Calculated properties

MgCdSe2 (No. 115), N on the Se site (N_Se); r²SCAN+rVV10 with HSE06 band edges; charge-state transition level (2+/+) referenced to the VBM 0.05 eV; charge-state transition level (2+/+) under the CBM 2.44 eV; charge-state transition level (0/−) referenced to the VBM 0.55 eV; charge-state transition level (0/−) under the CBM 1.94 eV
Sr2GaSiP (No. 11); r²SCAN+rVV10; Pugh's ductility index (B/G) 1.72; longitudinal wave velocity 4.49 km s⁻¹; shear wave velocity 2.57 km s⁻¹; average sound speed v_avg 2.86 km s⁻¹; Debye temperature θ_D 281 K; κ_min 0.58 W/m-K
Ba2CdIn (No. 225); r2SCAN meta-GGA; calculated density 5.430 g/cc; average nearest-neighbor distance 3.680 Å; a 8.499 Å; avg. NN distance at the Cd site (8 neighbors) 3.680 Å
Y4AlCl5 (C2/m), (010) surface, 3.7 Å film; r2SCAN meta-GGA; conduction band minimum below the vacuum level 2.76 eV
BiIn3S6 (P21/m), electrons; HSE06 with spin–orbit coupling; maximum S²σ/τ at 300 K 6.7 ×10¹⁰ W/(m K² s); maximum S²σ/τ at 600 K 9.8 ×10¹⁰ W/(m K² s); maximum S²σ/τ at 900 K 12 ×10¹⁰ W/(m K² s)
ZrCuAl2 (P4/mmm), neutral Cu vacancy, 32-atom cell; SG4; N(E) within ~0.4 eV of E_F 0.434 states/eV per atom
CsK2Au3Bi2 (No. 166); r2SCAN meta-GGA; V/N 33.2 Å³/atom
Ba2Sn0.222Zr0.778O4 (No. 139), random mixed crystal; r2SCAN meta-GGA; V/N 16.8 Å³/atom
C5H6N2O2S (No. 2); r²SCAN+rVV10; shortest H–N bond length 1.03 Å; shortest C–H bond length 1.09 Å; shortest C–O bond length 1.21 Å; shortest C–N bond length 1.37 Å; shortest C–S bond length 1.65 Å
BeTe(100) with a ZnGeAs2(100) overlayer, fit 2; r²SCAN+rVV10; shortest interatomic distance across the interface 2.24 Å
BeCr2O4 (No. 62), at 600 kelvin; r²SCAN+U; cubic-to-harmonic force ratio in percent at classical thermal displacements 19; percentage share of four-phonon interactions in the scattering of heat-conducting phonons 4; tunnelling contribution as a percentage of thermal conductivity 3
K2TlYO4 (No. 10); r2SCAN meta-GGA; K 3p electron count per atom (filled states) 6.0; DOS-weighted average of E − E_VBM over occupied K 3p states -12.16 eV; Tl 6s electron count per atom (filled states) 0.9; DOS-weighted average of E − E_VBM over occupied Tl 6s states -4.84 eV; Tl 6p electron count per atom (filled states) 0.7; DOS-weighted average of E − E_VBM over occupied Tl 6p states -2.20 eV
Rb2GeSeTe (No. 11), at the lattice parameters of K2GeSeTe; optB88-vdW; theoretical direct band gap 1.242 eV
NaHgPO4 (No. 63); r2SCAN meta-GGA; elongation of the Wulff polyhedron 1.34; flatness of the Wulff polyhedron 1.31; fractional area of the dominant set of symmetry-equivalent faces on the Wulff polyhedron 33 %; average surface energy γ_avg of the Wulff particle 0.49 J m⁻²; ΔE_f (5 nm particle) -1.842 eV per atom; equilibrium crystal shape (ECS) sphericity Ψ 0.891
CaLaCuSi3 (No. 69); r2SCAN meta-GGA; elastic tensor component C44 52.9 GPa; elastic tensor component C55 68.9 GPa; elastic tensor component C66 52.1 GPa
CsBi(SO4)2 (No. 148); r2SCAN meta-GGA; m*_DOS (electrons) 1.1 m₀; conduction band effective density of states N_c at 300 K 2.9e+19 cm⁻³; energy separation to the next conduction band 0.18 eV; effective mass of holes 10 m₀; valence band DOS mass 16 m₀; hole effective density of states (Nv) at 300 K 1.6e+21 cm⁻³
Mg2Mo3O8 (P63mc); r²SCAN+U; V/N 11.0 Å³/atom [experiment: volume = 10.93 Å³/atom (293 K, diffraction)]
Na2CrSnI6 (No. 146); HSE06 hybrid DFT; theoretical band gap 0.00 eV
DyZn2 (011) (No. 74), DyZn termination above Zn; r2SCAN meta-GGA; surface energy per unit area 1.10 J m⁻²
Sc6WO12 (No. 148); r2SCAN meta-GGA; V/N 11.4 Å³/atom [experiment: volume = 11.66 Å³/atom (diffraction)]
HfTi5N5 (Cm), wavelength: 496, thickness: 10; r2SCAN meta-GGA; smallest eigenvalue of the plasma frequency tensor 3.19 eV; principal plasma energy ratio ħω_p,mid/ħω_p,max 0.97; R at 496 nm 65 %; −ε_1/ε_2 at 496 nm 0.83; lightness L* 86; a* (redness/greenness) -1
PbB2O3F2 (No. 157), holes; HSE06 with spin–orbit coupling; maximum S²σ/τ at 300 K 21 ×10¹⁰ W/(m K² s); maximum S²σ/τ at 600 K 47 ×10¹⁰ W/(m K² s); maximum S²σ/τ at 900 K 57 ×10¹⁰ W/(m K² s)
Ti2AuZn (Pmmm); r2SCAN meta-GGA; E_f -0.36 eV per atom
Li2ZrN2 (P-3m1); HSE06 hybrid DFT; theoretical band gap 2.78 eV
LaAl(PO4)2 (No. 147); r2SCAN meta-GGA; highest polar longitudinal optical phonon frequency 1192 cm⁻¹
YbMgGa4 (P-6m2); PBEsol with spin–orbit coupling; maximum phonon energy 30 meV
amorphous Ti85Nb9Pb6 oxide; r²SCAN+rVV10 (remark: a learned potential made the glass); site-averaged Nb Born charge 6.29 e; site-averaged O Born charge -2.67 e; site-averaged Pb Born charge 3.49 e; site-averaged Ti Born charge 5.31 e
Hf4BO3 (No. 221); SevenNet-0 (machine-learned potential); G_H 73.81 GPa; isotropic Young's modulus in the Voigt–Reuss–Hill (VRH) scheme 200.3 GPa; single-crystal elastic constant C11 389.5 GPa; single-crystal elastic constant C12 155.5 GPa; single-crystal elastic constant C44 53.75 GPa; ν (Hill average) 0.357
AlB3N3Sb (No. 8); PET-OMat-S (machine-learned potential) (remark: without LO-TO splitting); highest phonon wavenumber at q = 0 (without LO–TO splitting) 1153 cm⁻¹
YScZnAg (No. 99); PET-MAD-S 1.6 (machine-learned potential); frequency of the lowest Γ-point optical mode (negative values denote imaginary frequencies) 96.71 cm⁻¹
Mn3GaN (No. 221); r2SCAN meta-GGA; unscreened Drude plasma frequency ħω_p 4.51 eV; energy of the lowest plasmon mode 15.14 eV; total solar absorptance of an opaque surface 47 %; T_vis of a 10 nm film 32 %; mean ε2 over 800–2500 nm (interband only, no Drude term) 20
FeNiPt2 (212) (No. 123); r2SCAN meta-GGA; WF 4.83 eV